r2SCAN meta-GGA run on LaY2Fe (space group Pnma) finished: hull distance = 137 meV/atom, cohesive energy per atom = 4.08 eV/atom, density of states at the Fermi level = 0.97 per eV per atom, unrenormalized Sommerfeld coefficient γ0 = 9.20 mJ/(mol K²), density ρ = 5.52 g/cm³
PBEsol+DMFT run on Sc4RuZnGa2 (space group R-3m) finished: Sommerfeld coefficient γ = 10.232 mJ/(mol K²)
PBEsol+DMFT run on LaNiSb2 (space group P4/nmm), -0.5% biaxial strain in the (110) plane finished: Sommerfeld coefficient γ = 7.028 mJ/(mol K²)
r2SCAN meta-GGA run on VWCr₁₄ (space group Cmmm) finished: hull distance = 44 meV/atom, cohesive energy per atom = 3.81 eV/atom, density of states at the Fermi level = 0.22 per eV per atom, unrenormalized Sommerfeld coefficient γ0 = 8.3 mJ/(mol K²), density ρ = 7.62 g/cm³, formation energy per atom including spin-orbit coupling = 0.035 eV/atom
PBEsol+DMFT run on PdPt (space group Cmmm) (remark: doubtful: the cells may differ in a second way, such as a distortion that only some of them made, so their differences needn't come from the stated change) finished: Sommerfeld coefficient γ = 5.582 mJ/(mol K²)
r2SCAN meta-GGA run on ScNiCu₂ (space group I4/mmm) finished: hull distance = 58 meV/atom, cohesive energy per atom = 4.37 eV/atom, density of states at the Fermi level = 0.43 per eV per atom, unrenormalized Sommerfeld coefficient γ0 = 4.04 mJ/(mol K²), density ρ = 7.25 g/cm³
r²SCAN+rVV10 run on glassy ZnO–GeO₂–In₂O₃–SnO₂ (62.4 mol% ZnO, 23.7 mol% GeO₂, 7.5 mol% In₂O₃, 6.5 mol% SnO₂) (remark: a learned potential made the glass) finished: vibrational entropy at 300 K = 2.65 k_B per atom, zero-point energy = 64.4 meV/atom
PBEsol+DMFT at 600 K with a fixed double counting run on β-ZrNiH (space group Cmcm) finished: DMFT magnetic-ion character of the band-edge states (lesser of the two edge values, 0 if there is no gap or a broad band defines it) = 0.00 %, electronic heat capacity coefficient by DMFT = 3.96 mJ/(mol K²)
r2SCAN meta-GGA run on SiCO₄ (space group C222₁) finished: coefficient of linear expansion at 300 K averaged over the three principal axes = 7.745 ppm/°C, Grüneisen coefficient at a temperature of 300 K = 0.661, isobaric heat capacity Cp at T = 300 K = 78.24 J/(mol K), absolute entropy at 298.15 K = 65.10 J/(mol K)
PBEsol+DMFT run on ordered W₀.₂₅Mo₀.₇₅C (1 0 0) surface (space group Pmn2₁), t_film = 4.3 Å finished: Sommerfeld coefficient γ = 2.992 mJ/(mol K²)
r2SCAN meta-GGA run on YNi₄Pt (space group F4̄3m) finished: hull distance = 99 meV/atom, cohesive energy per atom = 5.11 eV/atom, density of states at the Fermi level = 1.02 per eV per atom, unrenormalized Sommerfeld coefficient γ0 = 14.46 mJ/(mol K²), density ρ = 10.61 g/cm³, formation energy per atom including spin-orbit coupling = -0.367 eV/atom
r2SCAN meta-GGA run on NiAs-type TiSb finished: hull distance = 0.0 meV/atom, cohesive energy per atom = 4.18 eV/atom, density of states at the Fermi level = 0.77 per eV per atom, unrenormalized Sommerfeld coefficient γ0 = 3.64 mJ/(mol K²), density ρ = 6.39 g/cm³, formation energy per atom including spin-orbit coupling = -0.567 eV/atom [experiment: formation enthalpy = -126.6 kJ/mol (powder, 298 K, high-temperature direct synthesis calorimetry)]
r²SCAN+U run on Ca₂Fe₂O₇ (space group Imma) finished: hull distance = 135 meV/atom, density of states at the Fermi level = 0.17 per eV per atom, unrenormalized Sommerfeld coefficient γ0 = 4.3 mJ/(mol K²), density ρ = 4.16 g/cm³
r2SCAN meta-GGA run on HfZn₃ (space group R3̄m) finished: hull distance = 17 meV/atom, cohesive energy per atom = 2.92 eV/atom, density of states at the Fermi level = 0.38 per eV per atom, unrenormalized Sommerfeld coefficient γ0 = 3.60 mJ/(mol K²), density ρ = 9.87 g/cm³, formation energy per atom including spin-orbit coupling = -0.223 eV/atom
r2SCAN meta-GGA run on Er₂Mn₁₂P₇ (space group P6̄) finished: hull distance = 0.0 meV/atom, density of states at the Fermi level = 0.54 per eV per atom, unrenormalized Sommerfeld coefficient γ0 = 26.9 mJ/(mol K²), density ρ = 6.88 g/cm³, net moment of the non-4f electrons = 0.00 μB per formula unit
r2SCAN meta-GGA run on Mg₂Au₂Sb (space group P4/mbm) finished: hull distance = 111 meV/atom, cohesive energy per atom = 2.98 eV/atom, density of states at the Fermi level = 0.32 per eV per atom, unrenormalized Sommerfeld coefficient γ0 = 3.75 mJ/(mol K²), density ρ = 9.49 g/cm³, formation energy per atom including spin-orbit coupling = -0.430 eV/atom
r2SCAN meta-GGA run on Rh₃Ga₂S₂ (space group R3̄m) finished: hull distance = 156 meV/atom, cohesive energy per atom = 4.52 eV/atom, density of states at the Fermi level = 0.46 per eV per atom, unrenormalized Sommerfeld coefficient γ0 = 7.49 mJ/(mol K²), density ρ = 7.62 g/cm³
r2SCAN meta-GGA run on NdBi₂O₄I (space group P4/mmm) finished: molar heat capacity at constant volume at 50 K = 56.0 J/(mol K), molar heat capacity at constant volume at 100 K = 100.0 J/(mol K), molar heat capacity at constant volume at 200 K = 151.2 J/(mol K), molar heat capacity at constant volume at 298 K = 173.6 J/(mol K), molar heat capacity at constant volume at 600 K = 192.0 J/(mol K), molar heat capacity at constant volume at 1000 K = 196.8 J/(mol K)
r2SCAN meta-GGA run on CaTaPd₆ (space group P4/mmm) finished: hull distance = 0.0 meV/atom, cohesive energy per atom = 4.89 eV/atom, density of states at the Fermi level = 0.24 per eV per atom, unrenormalized Sommerfeld coefficient γ0 = 4.64 mJ/(mol K²), density ρ = 11.09 g/cm³, formation energy per atom including spin-orbit coupling = -0.559 eV/atom
PBEsol+DMFT run on Rh finished: Sommerfeld coefficient γ = 3.685 mJ/(mol K²) [experiment: Sommerfeld coefficient = 4.7 mJ/(mol K²) (fcc)]
r2SCAN meta-GGA run on MnPtCuGa (space group F4̄3m) finished: hull distance = 86 meV/atom, cohesive energy per atom = 4.32 eV/atom, density of states at the Fermi level = 0.32 per eV per atom, unrenormalized Sommerfeld coefficient γ0 = 3.00 mJ/(mol K²), density ρ = 11.54 g/cm³, formation energy per atom including spin-orbit coupling = -0.396 eV/atom
PBEsol+DMFT run on Pd₂F₅ (space group C2/c) finished: Sommerfeld coefficient γ = 34.937 mJ/(mol K²)
first-order quasi-harmonic phonons in HSE06 (with r²SCAN's k-mesh correction) run on Cu₃Ge (space group P6₃/mmc) finished: average linear thermal expansion coefficient at 300 K (HSE06) = 20.3 ppm/°C, HSE06 Grüneisen parameter γ at 300 K = 2.34, HSE06 thermal pressure coefficient at 300 K = 7.32 MPa/K, Reuss bound on the bulk modulus at 300 K calculated with the HSE06 hybrid functional = 112.6 GPa, Cp(300 K) from HSE06 = 100.8 J/(mol K), HSE06 equilibrium volume at 300 K with phonon contributions = 13.02 A^3/atom
PBEsol+DMFT run on VCoSi (112̄0) surface (space group R3̄m), t_film = 5.6 Å finished: Sommerfeld coefficient γ = 28.752 mJ/(mol K²)
r2SCAN meta-GGA run on ordered PdIn₀.₅Ga₀.₅ (space group P4/mmm) finished: hull distance = 49 meV/atom, cohesive energy per atom = 3.93 eV/atom, density of states at the Fermi level = 0.36 per eV per atom, unrenormalized Sommerfeld coefficient γ0 = 1.68 mJ/(mol K²), density ρ = 10.31 g/cm³
PBEsol+DMFT run on Hf₂VS₂Se₄ (space group P3m1) finished: Sommerfeld coefficient γ = 64.575 mJ/(mol K²)
PBEsol+DMFT run on PtRhCu₂ (space group Fm3̄m) finished: Sommerfeld coefficient γ = 22.708 mJ/(mol K²)
r2SCAN meta-GGA run on NiRu4Ir4 (space group I4/mmm) finished: hull distance = 47 meV/atom, cohesive energy per atom = 6.48 eV/atom, density of states at the Fermi level = 0.84 per eV per atom, unrenormalized Sommerfeld coefficient γ0 = 17.91 mJ/(mol K²), density ρ = 16.77 g/cm³, formation energy per atom including spin-orbit coupling = -0.009 eV/atom
r2SCAN meta-GGA run on SrZn2Al (space group Cmcm) finished: hull distance = 65 meV/atom, cohesive energy per atom = 2.32 eV/atom, density of states at the Fermi level = 0.35 per eV per atom, unrenormalized Sommerfeld coefficient γ0 = 3.32 mJ/(mol K²), density ρ = 4.57 g/cm³
r2SCAN meta-GGA run on Nb₂V (space group I4/mmm) finished: hull distance = 66 meV/atom, cohesive energy per atom = 5.81 eV/atom, density of states at the Fermi level = 1.10 per eV per atom, unrenormalized Sommerfeld coefficient γ0 = 7.74 mJ/(mol K²), density ρ = 7.83 g/cm³
r2SCAN meta-GGA run on CaAu₂ZnGa₂ (space group P3̄m1) finished: hull distance = 47 meV/atom, cohesive energy per atom = 3.16 eV/atom, density of states at the Fermi level = 0.31 per eV per atom, unrenormalized Sommerfeld coefficient γ0 = 4.32 mJ/(mol K²), density ρ = 9.10 g/cm³, formation energy per atom including spin-orbit coupling = -0.491 eV/atom
r2SCAN meta-GGA run on Sc₂ZrRh (space group P4/mmm) finished: hull distance = 67 meV/atom, cohesive energy per atom = 5.29 eV/atom, density of states at the Fermi level = 0.85 per eV per atom, unrenormalized Sommerfeld coefficient γ0 = 8.00 mJ/(mol K²), density ρ = 5.84 g/cm³